DFT results

compound; symmetry; case; expt.; functional; remark; result
TlBa₂ReO₆; I4/m; -; -; HSE06 hybrid DFT; -; calculated E_g^dir 1.96 eV
InV2O6; P-1; -; -; HSE06 hybrid DFT; -; calculated E_g^dir 2.09 eV
LiCd₂InSe₄; Cm; -; -; HSE06 hybrid DFT; -; "calculated E_g^dir 1.70 eV; calculated energy gap including spin-orbit interaction 1.61 eV"
Cs2RbCaF5; Immm; -; -; HSE06 hybrid DFT; -; "calculated E_g^dir 7.45 eV; calculated energy gap including spin-orbit interaction 7.44 eV"
rutile HfO2; P42/mnm; -; HfO2 (monoclinic, P21/c): smallest direct gap = 5.61 eV (powder, 300 K, diffuse reflectance), band gap = 5.7 eV; HSE06 hybrid DFT; -; "calculated E_g^dir 5.63 eV; calculated energy gap including spin-orbit interaction 5.63 eV; calculated E_g^dir (with SOC) 5.63 eV"
K2YPuTe4; P2/m; -; -; HSE06 hybrid DFT; -; calculated E_g^dir 1.94 eV
CsTlPaBr₆; P3̄1c; -; -; HSE06 hybrid DFT; -; calculated E_g^dir 3.19 eV
Gd₂Si₂O₇; P2₁/c; -; -; r2SCAN meta-GGA; -; calculated E_g^dir 5.03 eV
ordered Cs₀.₅K₀.₅PbAs; P3m1; -; -; r2SCAN+rVV10; -; "calculated E_g^dir 0.77 eV; calculated energy gap including spin-orbit interaction 0.37 eV"
Sr₃As₄; Fdd2; -; -; GW (G₀W₀@r2SCAN); -; "calculated E_g^dir 1.61 eV; quasiparticle residue at the top of the valence band 0.74; quasiparticle weight at the conduction band minimum 0.76; calculated energy gap including spin-orbit interaction 1.31 eV; calculated E_g^dir (with SOC) 1.58 eV"
SrCaCuO₃; Imm2; -; -; r2SCAN+U; -; calculated E_g^dir 1.89 eV
Sr2AuP; P21/m; -; -; HSE06 hybrid DFT; -; "calculated E_g^dir 1.25 eV; calculated energy gap including spin-orbit interaction 1.20 eV; calculated E_g^dir (with SOC) 1.22 eV"
CmCO; C2/m; -; -; HSE06 hybrid DFT; -; "calculated E_g^dir 3.85 eV; calculated energy gap including spin-orbit interaction 3.36 eV"
BaSn₂S₅; Pccn; on the r2SCAN+rVV10 structure; -; CAM-B3LYP; -; calculated E_g^dir 5.16 eV
BaLaBS₄; P2₁/m; -; -; HSE06 hybrid DFT; -; "calculated E_g^dir 3.25 eV; calculated energy gap including spin-orbit interaction 3.09 eV"
Dy₂CBrCl; P3m1; -; -; r2SCAN+rVV10; 4f levels left out; calculated E_g^dir 1.08 eV
Sr₆Al₇O₁₆F; I4̄2d; -; -; HSE06 hybrid DFT; -; "calculated E_g^dir 5.26 eV; calculated energy gap including spin-orbit interaction 5.26 eV"
Zr3N4; Cmcm; -; Zr3N4 (cubic (c-Zr3N4), I-43d): band gap = 1.6 eV; HSE06 hybrid DFT; -; calculated E_g^dir 0.94 eV
CsSrAsSe₄; P2₁/m; -; -; HSE06 hybrid DFT; -; "calculated E_g^dir 2.06 eV; calculated energy gap including spin-orbit interaction 2.06 eV"
Ca₂FeVO₆; P2₁/c; -; -; HSE06 hybrid DFT; -; calculated E_g^dir 2.62 eV
NaHoGe2Te4; Pbam; -; -; HSE06 hybrid DFT; 4f levels left out; "calculated E_g^dir 1.17 eV; calculated energy gap including spin-orbit interaction 1.14 eV"
Fr₂RbCuF₆; Fm3̄m; -; -; HSE06 hybrid DFT; -; "calculated E_g^dir 4.30 eV; calculated energy gap including spin-orbit interaction 4.29 eV"
AuS; C2/m; -; -; HSE06 hybrid DFT; -; calculated E_g^dir 1.91 eV
RbPd2O3; R-3m; -; -; HSE06 hybrid DFT; -; "calculated E_g^dir 2.15 eV; calculated energy gap including spin-orbit interaction 1.75 eV; calculated E_g^dir (with SOC) 2.14 eV"
Li3CoGa3O8; R-3m; -; -; HSE06 hybrid DFT; -; calculated E_g^dir 3.24 eV
RbMoBr₃Cl₃; Cm; -; -; HSE06 hybrid DFT; -; calculated E_g^dir 1.21 eV
Yb(CH₃ON)₂(HCO₂)₃; C2; -; -; HSE06 hybrid DFT; -; calculated E_g^dir 4.45 eV
CsHgUBr₆; P3̄1c; -; -; r2SCAN+U; -; "calculated E_g^dir 0.95 eV; calculated energy gap including spin-orbit interaction 0.84 eV"
Ga₄V₂O₁₁; R32; -; -; r2SCAN+D4; -; calculated E_g^dir 3.25 eV
Sb₂Se₅; P2₁; -; -; HSE06 hybrid DFT; -; calculated E_g^dir 1.09 eV
Sr₃Bi₂O₆; R3̄; -; -; HSE06 hybrid DFT; -; "calculated E_g^dir 3.92 eV; calculated energy gap including spin-orbit interaction 3.83 eV"
MgV₂Te₂O₁₀; P1̄; -; -; r2SCAN meta-GGA; -; "calculated E_g^dir 2.33 eV; calculated energy gap including spin-orbit interaction 2.21 eV"